First-principles data

At the r2SCAN meta-GGA level, Mn5Ga2Al (space group P4/mmm) shows a calculated band gap of 0.00 eV.
According to HSE06 hybrid DFT, CrTiTe4 (space group C2/m) has a calculated band gap of 0.00 eV.
At the r2SCAN+rVV10 level, CsSnSeS2 (space group P-1) shows a calculated band gap of 1.78 eV.
According to DFT (PBEsol), the (010) surface of HfTi2Se (space group Cmcm) (14.6 Å film) has a calculated band gap of 0.00 eV.
At the HSE06+D3(BJ) level, In2Se5 (space group Cc) shows a calculated band gap of 1.93 eV.
At the HSE06 hybrid DFT level, Cu4FeGe2S7 (space group C2) shows a calculated band gap of 1.85 eV.
According to SG4, HfTaGa (space group P4/nmm) has a calculated band gap of 0.00 eV.
According to DD-r2SCANH, RbMgSbCl6 (space group P312) (constrained to the RbMgSbBr6 lattice) has a calculated band gap of 5.80 eV.
At the r2SCAN meta-GGA level, alpha-MgPd3 (space group I4/mmm) shows a calculated band gap of 0.00 eV.
According to HSE06 hybrid DFT, MnPd5Co6 (space group Cmmm) has a calculated band gap of 0.00 eV.
According to r2SCAN meta-GGA, Ti3IrAl2N (space group Fd-3m) has a calculated band gap of 0.00 eV.
According to r2SCAN meta-GGA, BaLa5In6 (space group P2/m) has a calculated band gap of 0.00 eV.
According to r2SCAN+rVV10, Cs4AgBr3 (space group Cmmm) has a calculated band gap of 2.33 eV.
At the r2SCAN+SOC level, LaCuAl3 (space group I4mm) shows a calculated band gap of 0.00 eV.
At the HSE06+D3 level, La2SnBr2 (space group R-3m) (constrained to the La2SnI2 lattice) shows a calculated band gap of 0.72 eV.
According to HSE06 hybrid DFT, NaSc3(H2PO3)6(HPO3)2 (space group P-1) has a calculated band gap of 7.24 eV.
According to r2SCAN+U, ZnFeF5·2H2O (space group Imma) has a calculated band gap of 3.28 eV.
At the DFT-LDA level, NbMoN2 (space group R-3m) shows a calculated band gap of 0.00 eV.
At the GW (G0W0 from r2SCAN) level, Zr3TiO8 (space group I-42m) shows a calculated band gap of 5.52 eV.
At the r2SCAN0 level, Ba2LaRuO6 (space group R-3) shows a calculated band gap of 3.56 eV.
According to HSE06 hybrid DFT, Cs18CrAs14O4I10 (space group P1) has a calculated band gap of 1.11 eV.
According to r2SCAN meta-GGA, CoNi4Ga5 (space group P4/mmm) has a calculated band gap of 0.00 eV.
According to HSE06 hybrid DFT, Ca(AsF6)2 (space group P-4m2) has a calculated band gap of 8.00 eV.
According to HSE06 hybrid DFT, Tl3BrF2 (space group P21/m) has a calculated band gap of 3.64 eV.
According to r2SCAN+U, Y3GaO6 (space group R-3) has a calculated band gap of 4.84 eV. In experiments on Y3GaO6 (Cmc21), the band gap is 5.49 eV (powder, UV-visible absorption).
According to HSE06 hybrid DFT, Na2AuH5 (space group I4mm) has a calculated band gap of 1.70 eV.
According to r2SCAN meta-GGA, Sr2Cu(PO4)2 (space group C2/m) has a calculated band gap of 1.88 eV.
At the HSE06 hybrid DFT level, ZnVAsO6 (space group P-31c) shows a calculated band gap of 2.72 eV.
According to DFT-LDA, SnZnO2 (space group P21/m) (under an applied pressure of 5 GPa) has a calculated band gap of 0.38 eV.
According to HSE06 hybrid DFT, Cr2(PO4)I (space group P21/c) has a calculated band gap of 3.13 eV.
At the HSE06 hybrid DFT level, BaY2Te4 (space group Pnma) shows a calculated band gap of 1.41 eV.
At the HISS level, NaLiTa2O6 (space group R3) (ordered, space group R3, 100% unlike pairs) shows a calculated band gap of 5.80 eV.